Simulation summary

MnTiO4 (space group I-4m2) was studied in HSE06, where its largest magnitude of the magnetisation integrated over one Mn-centred atomic sphere equals 2.63 Bohr magnetons. orthorhombic CeTe$_2$ (space group Immm, No. 71) was studied in HSE06, where its largest magnitude of the magnetisation integrated over one Ce-centred atomic sphere equals 1.00 Bohr magnetons. When CeTe2 (P4/nmm) is measured, the ordered moment is 0.98 μB (for Ce, neutron powder diffraction). Within HSE06, monoclinic Ni$_2$V$_8$O$_{15}$ (space group C2/c, No. 15) is found to have a largest magnitude of the magnetisation integrated over one Ni-centred atomic sphere of 1.66 Bohr magnetons and a largest magnitude of the magnetisation integrated over one V-centred atomic sphere of 1.51 Bohr magnetons. Within HSE06, monoclinic RbFeBr$_3$ (space group C2/c, No. 15) is found to have a largest magnitude of the magnetisation integrated over one Fe-centred atomic sphere of 3.62 Bohr magnetons. As measured, RbFeBr3 (P63cm) has an ordered moment of 1.6 μB (powder, for Fe, 4.5 K, triangular model, equal moments on all Fe, neutron diffraction). orthorhombic BaZn$_2$F$_7$ (space group Cmmm, No. 65) was studied in HSE06, where its largest magnitude of the magnetisation integrated over one F-centred atomic sphere equals 0.29 Bohr magnetons and its largest magnitude of the magnetisation integrated over one Zn-centred atomic sphere equals 0.11 Bohr magnetons. tetragonal SrMn$_2$V$_2$O$_8$ (space group I4$_1$cd, No. 110) was studied in HSE06, where its largest magnitude of the magnetisation integrated over one Mn-centred atomic sphere equals 4.13 Bohr magnetons. triclinic BaAgCd$_2$F$_8$ (space group P$\bar{1}$, No. 2) was studied in HSE06, where its largest magnitude of the magnetisation integrated over one Ag-centred atomic sphere equals 0.61 Bohr magnetons. monoclinic KCoScCl$_6$ (space group C2, No. 5) was studied in HSE06, where its largest magnitude of the magnetisation integrated over one Co-centred atomic sphere equals 2.69 Bohr magnetons. Tl2CdUBr8 (space group P2/m) was studied in HSE06, where its largest magnitude of the magnetisation integrated over one U-centred atomic sphere equals 1.94 Bohr magnetons. RbSrCrCl6 (space group P-31c) was studied in HSE06, where its largest magnitude of the magnetisation integrated over one Cr-centred atomic sphere equals 2.78 Bohr magnetons. Within HSE06, Li2MnAsO6 (space group C2) is found to have a largest magnitude of the magnetisation integrated over one Mn-centred atomic sphere of 2.51 Bohr magnetons and a largest magnitude of the magnetisation integrated over one O-centred atomic sphere of 0.39 Bohr magnetons. Tl2Cu2MnBr6 (space group C2/m) was studied in HSE06, where its largest magnitude of the magnetisation integrated over one Mn-centred atomic sphere equals 4.53 Bohr magnetons. Within HSE06, double perovskite NiMnSc$_2$O$_6$ is found to have a largest magnitude of the magnetisation integrated over one Mn-centred atomic sphere of 2.65 Bohr magnetons and a largest magnitude of the magnetisation integrated over one Ni-centred atomic sphere of 1.68 Bohr magnetons. monoclinic Cu$_2$Cl$_3$ (space group Cc, No. 9) was studied in HSE06, where its largest magnitude of the magnetisation integrated over one Cu-centred atomic sphere equals 0.39 Bohr magnetons and its largest magnitude of the magnetisation integrated over one Cl-centred atomic sphere equals 0.10 Bohr magnetons. monoclinic K$_4$Fe$_2$O$_5$ (space group P2$_1$/c, No. 14) was studied in HSE06, where its largest magnitude of the magnetisation integrated over one Fe-centred atomic sphere equals 3.68 Bohr magnetons and its largest magnitude of the magnetisation integrated over one O-centred atomic sphere equals 0.25 Bohr magnetons. trigonal Sr$_3$InTi$_2$O$_9$ (space group P$\bar{3}$m1, No. 164) was studied in HSE06, where its largest magnitude of the magnetisation integrated over one O-centred atomic sphere equals 0.19 Bohr magnetons.